Computed values

[r²SCAN+rVV10] Se0.4Te0.29Ge0.24As0.07 glass (remark: a learned potential made the glass; this method failed its lab check; its conductivities tend to be low): harmonic (Allen-Feldman) thermal conductivity at 100 K = 0.118 W/m-K, harmonic (Allen-Feldman) thermal conductivity at 150 K = 0.124 W/m-K, harmonic (Allen-Feldman) thermal conductivity at 200 K = 0.126 W/m-K, harmonic (Allen-Feldman) thermal conductivity at 250 K = 0.127 W/m-K, harmonic (Allen-Feldman) thermal conductivity at 400 K = 0.129 W/m-K, harmonic (Allen-Feldman) thermal conductivity at 500 K = 0.129 W/m-K
[DFT (LDA)] ZrIrSi in Pnma (remark: doubtful: it includes the strain energy of another functional's geometry): enthalpy of formation = -1.19 eV atom⁻¹
[r²SCAN + spin-orbit coupling] BaZn2P2 (barium zinc phosphide) in Pnma, no. 62: valence-band spin-splitting energy = 0.00 meV, spin-splitting coefficient αVB = 0.00 eV Å, SOC-induced conduction-band spin splitting = 0.00 meV, conduction-band spin-splitting coefficient α = 0.00 eV Å
[r²SCAN with HSE06 band edges] Ag2O3Si in P212121, no. 19, carbon dopant on an oxygen site (C_{O}), Wyckoff position 4a at (0.2, 0.65, 0.71), chemical potentials set by the host's decomposition phases: charge-state 0 formation energy (EF at the VB maximum) = 9.46 eV, charge-state -1 formation energy (EF at the VB maximum) = 11.12 eV, charge-state -2 formation energy (EF at the VB maximum) = 13.45 eV
[DFT-r2SCAN] ZrTa3C4 in I4/mmm, (100) surface, ending in ZrTa3C4 over ZrTa3C4: isotropic part of the surface stress tensor (positive for tension) = 3.9 N/m
[DFT-r2SCAN] HfPt3Al intermetallic in C2/m, no. 12: asymmetry parameter of the electric field gradient at Hf = 0.90, max. NQR freq. (Hf) = 91.9 MHz, principal component of the electric field gradient at the aluminum site = 0.75 ×10²¹ V/m², asymmetry parameter of the electric field gradient at Al = 0.49
[r²SCAN+rVV10] B2 RhY: V/N = 19.7 Å3/atom [experiment: volume = 19.77 Å³/atom (diffraction)]
[PET-OMAD-S (machine-learned potential)] WV3C4 (tungsten vanadium carbide) in P-6m2, no. 187: softest optical mode frequency at q = 0 (negative if unstable) = 192.4 cm⁻¹
[r²SCAN+rVV10] IrTe6Cl3 in R-3c, at 300 K: median velocity of phonons carrying heat along the best-conducting direction = 1.7 km/s, median lifetime of the phonons responsible for heat conduction along the easiest heat-flow direction = 6.9 ps
[DFT (LDA)] NbAg4 in I4/m: theoretical band gap = 0.00 eV
[DFT-r2SCAN] Li2CeNpS4 (lithium cerium neptunium sulfide) in P2/m, no. 10: V/N = 22.2 Å3/atom
[DFT-HSE06] As4Pb2SiSn in I-4, no. 82: enthalpy of formation = 0.05 eV atom⁻¹
[DFT-r2SCAN] Sr2RuNbO6 (strontium ruthenium niobium oxide) in I4/m, no. 87: Sr 4d PDOS at EF (states/eV/Sr atom) = 0.024, Ru 4d PDOS at EF (states/eV/Ru atom) = 1.84, Nb 4d PDOS at EF (states/eV/Nb atom) = 0.071, O 2p PDOS at EF (states/eV/O atom) = 0.11
[r²SCAN+rVV10] F-43m BP(110) on Fd-3m Si(110): work of separation per unit area = 2.81 J m-2, shortest film–substrate distance = 1.99 Å, interfacial dipole energy = 0.48 eV
[DFT-r2SCAN] PbHg2ZnS4 (lead mercury zinc sulfide) in I-42m, no. 121 (remark: without LO-TO splitting): maximum zone-center phonon frequency (no LO-TO splitting) = 298 cm⁻¹
[DFT-PBEsol] KLiZnS2 (potassium lithium zinc sulfide) in I-4m2, no. 119: theoretical Eg^dir = 2.541 eV
[DFT-HSE06] amorphous ZrO2, Rh on Zr's site (remark: this method missed its lab check; a learned potential made the glass; often inside a band): σ[ε_vert(-2→-3) − E_VBM] over sites = 0.12 eV
[DFT-r2SCAN] BF3Gd2O3 in P21/c, no. 14: effective mass of holes in the c direction = 3.5 mₑ, effective mass of holes in the b direction = 10 mₑ
[r²SCAN+rVV10] Au2PSbSr2 in P-6m2, no. 187: real part of the relative permittivity at 633 nm = 18, imaginary permittivity ε″ at 633 nm = 15
[DFT-PBEsol] Al2PAs in P3m1, at 0.5 GPa: softest optical mode frequency at q = 0 (negative if unstable) = 81.41 cm⁻¹, Tr(κL)/3 at 300 K = 44.61 W/m-K, phonon thermal conductivity κph in the plane normal to c at 300 K = 49.14 W/m-K, c-axis lattice thermal conductivity at 300 K = 35.54 W/m-K, mean κ_lat of the monoisotopic crystal at T = 300 K = 44.61 W/m-K
[DFT-PBEsol] MgCd2Zn4O7 in Cm, -0.5% biaxial strain in the (001) plane: softest optical mode frequency at q = 0 (negative if unstable) = 66.61 cm⁻¹
[PBEsol+D3(BJ)] AlGa2NP2 in I-4m2, no. 119, +1.5% strain applied along the [001] axis: strain energy per atom = 1.108 meV atom⁻¹, uniaxial stress σ (positive in tension) = 1.569 GPa
[r²SCAN+rVV10] cubic MgAg(100)/rhombohedral ScAlCO(01-12) interface: shortest film–substrate distance = 2.12 Å, interfacial dipole energy = 0.74 eV
[DFT-r2SCAN] Sc2Nb in C2/m: Drude plasma energy ħΩ_p = 2.44 eV, √⟨v_F²⟩ = 2.42 ×10⁵ m/s, electrical resistivity times electron MFP = 21.3 ×10⁻¹⁶ Ω m², lowest Drude plasma frequency = 1.90 eV, ħω_p (max) = 3.21 eV, resistivity scaling figure of merit ρλ for the best axis = 12.7 ×10⁻¹⁶ Ω m²
[DFT-r2SCAN] HfTa4Nb2 intermetallic in Ama2, no. 40: imaginary part of the dielectric constant due to interband transitions at 0.5 eV = 130, imaginary part of the dielectric constant due to interband transitions at 0.75 eV = 88, imaginary part of the dielectric constant due to interband transitions at 1 eV = 67, imaginary part of the dielectric constant due to interband transitions at 1.25 eV = 58, imaginary part of the dielectric constant due to interband transitions at 1.5 eV = 48, imaginary part of the dielectric constant due to interband transitions at 2 eV = 28
[an estimate of Ce³⁺'s light (r²SCAN+U ΔSCF and a learned potential's force constants, scaled to measurement)] As3Ca5ClO12 in P63, no. 173: estimated Eem (Ce³⁺, 5d→4f) = 3.36 eV
[r²SCAN+rVV10] AgMg2GaTe4 (silver magnesium gallium telluride) in I-42m, no. 121, (110) slab, terminated by Te over 2 Mg, from the bulk band edges: surface ionization potential = 5.66 eV
[DFT-PBEsol] NbPdZn2 intermetallic in P4/mmm, no. 123 (remark: doubtful: it relaxed to a cell whose proportions differ from the given one's by over 8%): softest optical mode frequency at q = 0 (negative if unstable) = 115.3 cm⁻¹, phonon-limited basal-plane resistivity at 300 K = 11.27 micro-ohm cm, e-ph resistivity at 300 K (I ∥ c) = 22.34 micro-ohm cm, electron-phonon mass enhancement parameter λ = 0.303, average distance an electron travels between collisions at 300 K = 10.38 nm
[DFT (LDA)] Ir2CuPt in Fm-3m: average DOS within approximately ±0.2 eV of the Fermi level = 1.151 states/eV per atom, Fermi-surface average of vF = 2.484 10⁵ m/s
[r²SCAN+U] Na4NiCo3O8 in R-3m: theoretical band gap = 0.00 eV
[r²SCAN+U] Ba7Fe5Ge2O20 in R-3m, no. 166: d(log moment)/d(log volume) = 0.16, bulk modulus = 116 GPa
[r²SCAN with HSE06 band edges] AsCdGeP in Cc, no. 9, nickel dopant on a germanium site (Ni_{Ge}): unpaired-electron count n_unp at a net charge of 0 = 2, unpaired-electron count n_unp at a net charge of -1 = 3, unpaired-electron count n_unp at a net charge of -2 = 2